First-principles data

[evGW0 from r2SCAN] T2-MgAl2C2 in P-3m1, trigonal: smallest direct gap from eigenvalue self-consistent GW0 = 4.17 eV
[r²SCAN] Mn2FeNi in P4mm, tetragonal: hyperbolic spectral bandwidth Δ(ħω) = 0.00 eV, average interband contribution to Im(ε) in the 800–2500 nm range = 56
[r²SCAN] Be2SnSiP4 in I-4, at 300 K: percentage ratio of third-order to harmonic forces under classical thermal sampling = 15, percent 4-phonon contribution to τ⁻¹ of heat-carrying phonons = 4, percentage of lattice thermal conductivity from wave-like tunnelling = 0.00
[r²SCAN] MoNi9Sn2 in P4/mmm: absolute local spin moment on Mo including SOC = 0.27 μ_B, total spin mag. moment incl. SO coupling = 0.75 μB per formula unit
[PBEsol+DMFT] ScPdGa in P-6m2, hexagonal: largest local d moment surviving at long times in the paramagnet = 0.015 μ_B, largest instantaneous d-electron local moment = 0.750 μ_B, quasiparticle mass enhancement factor m*/m_b = 1.008
[HSE06] CaF2, Cu_i diffusion, fluorite-type, +1 charge state (remark: r2SCAN's value in the smaller cell, where this and the later corrections are taken, differs from the larger cell's by 0.27 eV; this method missed its lab check): migration energy for three-dimensional diffusion = 1.52 eV
[r²SCAN] Sc3MnIr4 in P4/mmm, tetragonal: elastic stiffness C11 = 271 GPa, elastic stiffness C12 = 149 GPa, elastic stiffness C13 = 134 GPa, elastic stiffness C33 = 294 GPa, elastic stiffness C44 = 98.3 GPa, elastic stiffness C66 = 103 GPa
[HSE06 with spin-orbit coupling] Sr2Pb in P63/mmc, hexagonal: E_g (HSE06+SOC) = 0.00 eV, E_inv (HSE06, negative for inverted bands) = -1.41 eV, topological gap (HSE06) = 0.00 eV
[r2SCAN+rVV10] I-42m Cu2CdGeTe4(001) on R-3m KLaO2(0001): W_sep = 0.28 J/m², smallest cross-interface atomic separation = 3.46 Å, interface dipole Δ = 2.54 eV
[r2SCAN+rVV10] 1T-ZrSe2, temperature: 600 K: median speed of heat-carrying phonons along the highest-κ direction = 2.3 km/s, median relaxation time τ of the heat carriers in the direction of maximum thermal conductivity = 7.4 ps
[r²SCAN] Ti5Nb2 in C2/c, monoclinic: 450 nm reflectance = 58 %, 550 nm reflectance = 59 %, 633 nm reflectance = 60 %, 650 nm reflectance = 60 %
[LDA] VCoSi in F-43m: m_h* (harmonic average over directions) = 0.653 mₑ
[r2SCAN+U] Mn3Cr(PO4)4 in Pm: volume magnetization μ_0M = 0.043 T
[PBEsol+DMFT] Cu2CrSiSe4 in Pmn21, orthorhombic, biaxially strained by +3.6% in the (100) plane: largest local d moment surviving at long times in the paramagnet = 4.514 μ_B, largest instantaneous d-electron local moment = 4.574 μ_B
[HSE06 + SOC] Ba2YInO5 in Cmc21, orthorhombic, holes (remark: The holes are so heavy that they may hop rather than move in bands, which the calculation assumes): Seebeck coefficient (1e+18 cm⁻³ doping, 600 K) = 816 μV K⁻¹, Seebeck coefficient (1e+19 cm⁻³ doping, 600 K) = 618 μV K⁻¹, Seebeck coefficient (1e+20 cm⁻³ doping, 600 K) = 421 μV K⁻¹, Seebeck coefficient (1e+21 cm⁻³ doping, 600 K) = 233 μV K⁻¹
[r²SCAN] CaCe2ThN4(105) surface in I4/mmm, tetragonal: WF = 1.6 eV
[r²SCAN] AgCdGaTe3(510) surface in C2221, orthorhombic: γ_surf = 0.3 J/m²
[r²SCAN] BiTi8O7 in Cmmm, orthorhombic: D(E_F) = 0.44 per eV per atom
[r2SCAN+rVV10 shifted to the HSE06 gap] C6H18Cl2O6P2Pd in Cc, monoclinic: n_∞ = 1.68, electronic part of the relative permittivity (ε_el) = 2.84, refractive index at 589 nm = 1.72, Δn(λ → ∞) = 0.098, birefringence at 589 nm = 0.117, Abbe number V_d = 30
[r2SCAN+rVV10] CuTe in P4/nmm: cell volume per atom = 23 A^3/atom; vs measured: CuTe (Pmmn): volume = 21.37 Å³/atom (diffraction)
[r²SCAN] Zn5S3Te2 in Imm2, orthorhombic: lowest q = 0 optical phonon frequency ν_opt (minus sign if imaginary) = 51.65 cm^-1, direction-averaged lattice contribution to the thermal conductivity at 300 K = 9.378 W m⁻¹ K⁻¹, Tr(κ_L)/3 at 300 K with zero isotopic mass variance = 9.766 W m⁻¹ K⁻¹
[r²SCAN] ScCu2AgGa2 in P-3m1, trigonal: shear modulus = 46.0 GPa, tensile modulus = 120 GPa, transverse contraction ratio = 0.31, mass density = 7.49 g/cm^3, bulk modulus = 103 GPa, elastic anisotropy index Aᵁ = 0.43
[r2SCAN and r2SCAN+rVV10] InSnF3 in Cm, monoclinic (remark: signs depend on the cell's orientation): electro-optical coefficient r21 = -3.75 pm/V, electro-optical coefficient r33 = 3.25 pm/V, electro-optical coefficient r53 = -2.53 pm/V, electro-optical coefficient r51 = -1.90 pm/V
[r²SCAN] SmMg2Cu9 in P63/mmc: ρλ figure of merit along the worst transport axis = 21.6 ×10⁻¹⁶ Ω m²